Simulation summary

1. HfLu2O5 (space group No. 2): r2SCAN meta-GGA formation energy per atom -3.84 eV atom⁻¹
2. Li3FeN2 (space group Cm): r2SCAN meta-GGA formation energy per atom -0.54 eV atom⁻¹
3. Au4BiPb (space group F-43m): DFT (PBEsol) formation energy per atom -0.07 eV atom⁻¹
4. NiLiO2 (space group No. 14): r2SCAN+U formation energy per atom -1.51 eV atom⁻¹ [lab value: NiLiO2 (R-3m): formation enthalpy -593.2 kJ/mol (powder, 298 K, high-temperature oxide melt drop solution calorimetry)]